Computed values

| Crystal | Symmetry | Theory | Result | measured |
|---|---|---|---|---|
| Mg6ZnGa2 | Immm | r2SCAN meta-GGA | hyperbolic bandwidth 0.00 eV; average imaginary part of the interband relative permittivity (800–2500 nm) 28 | - |
| manganese indium tantalum oxide Mn$_{2}$InTaO$_{6}$ | R3 | r2SCAN+U | calculated bandgap energy 2.78 eV | - |
| SiBiTe$_{3}$ | R-3 | HSE06+D3 | cell parameter a 7.278 Å; c 22.07 Å; mass density 6.099 g/cm³; mean nearest-neighbour distance 2.598 Å | a = 7.27, c = 21.343 Å (powder X-ray diffraction) |
| vanadium boride VB$_{4}$ | Immm | r2SCAN meta-GGA | density of states N(E) averaged over approximately E$_{F}$ ± 0.2 eV 0.317 states/eV per atom | - |